Computed values

Ga7CuTa16C4 in R3m, rhombohedral by r2SCAN meta-GGA => ρ 13.97 g cm⁻³, formation energy with respect to competing phases 58 meV per atom, cohesive energy of the solid 6.92 eV/atom, N(E_F) 0.22 per eV per atom
C14H17N5O in P-1, triclinic by r2SCAN+rVV10 => theoretical band-gap energy 2.42 eV
C14H12MnN2O6 in P21/c, monoclinic by r2SCAN+rVV10 => Θ_CW -29 K
fcc NpH2, +1.6% biaxial strain in the (001) plane by r2SCAN+SOC (remark: not the ground state) => DOS within ~0.2 eV of E_F 0.885 states/eV per atom, maximum spin magnetic moment on a single atom 3.303 Bohr magnetons, highest atom-resolved orbital moment m_L in absolute value 1.461 Bohr magnetons
CuBr-IV in P4/nmm, tetragonal by r2SCAN+rVV10 => m_e* 0.27 mₑ [expt.: CuBr (F-43m): electron mass = 0.21 m_e (quoted handbook value)]
Mg2NiH4 in C2/c, at 300 K by r2SCAN meta-GGA => lattice heat conductivity 3.2 W/m·K, lattice contribution to thermal conductivity in the isotopically pure limit 3.3 W/m·K, lattice thermal conductivity at a grain size of 100 nm 2.6 W/m·K, thermal diffusivity α (lattice only) 1.3 mm²/s, isochoric heat capacity per unit volume 2.48 MJ/(m³ K)
In3Zn2La3 in Immm, orthorhombic by r2SCAN meta-GGA => Re ε_r at 633 nm wavelength -5.4, imaginary part of the relative permittivity at 633 nm 29
Ru3P4 in C2/m, monoclinic by r2SCAN+rVV10 => highest magnetic moment on any atom 0.19 Bohr magnetons, volume magnetization μ_0M 0.00 T, Fermi-level spin polarization magnitude 0.00 %, lowest energy among non-FM spin configurations, referenced to FM -5 meV per magnetic atom
WSiO5 in C2/c, monoclinic by GW (G0W0 from r2SCAN) => theoretical band-gap energy 4.28 eV
Zr4NiSn in I422 by MACE-MPA-0 (machine-learned potential) => shear modulus (VRH average) 36.25 GPa, Hill Young's modulus E_H 97.88 GPa, second-order elastic constant C11 157.8 GPa, second-order elastic constant C12 105.0 GPa, second-order elastic constant C13 74.93 GPa, second-order elastic constant C33 156.5 GPa
amorphous Si2N2O, interstitial N, mean over sites by HSE06 hybrid DFT (remark: this method missed its lab check in oxides; a learned potential made the glass) => vertical CTL (+1 → 0) vs. VBM 2.75 eV, unrelaxed charge transition level, energy below E_CBM, +1 → 0 in the +1 geometry 1.93 eV, vertical CTL (0 → +1) vs. VBM -0.21 eV, unrelaxed charge transition level, energy below E_CBM, 0 → +1 in the 0 geometry 4.80 eV, vertical CTL (0 → -1) vs. VBM 3.80 eV, unrelaxed charge transition level, energy below E_CBM, 0 → -1 in the 0 geometry 0.88 eV
Zn3Ta3N in Fd-3m, cubic by r2SCAN meta-GGA => ħω_p 2.16 eV, √⟨v_F²⟩ 2.02 ×10⁵ m/s, bulk resistivity × electron mean free path 23.9 ×10⁻¹⁶ Ω m²
MnBiRbI6 in P312, trigonal by r2SCAN+U+rVV10 => highest spin moment in any atom-centred sphere 4.63 Bohr magnetons
Mn3SbP4O16 in Cm, monoclinic by r2SCAN+U => ΔE_f -2.24 eV/atom
Al10Cu2Mo3W in Cmmm, orthorhombic, neutral tungsten-on-molybdenum antisite defect (next to 12 Al), 32-atom cell, from the pure elements by PET-OMat-S (machine-learned potential) => defect formation enthalpy ΔH_f 0.57 eV
WCu3 in P1 by r2SCAN meta-GGA => ΔE_f 0.06 eV/atom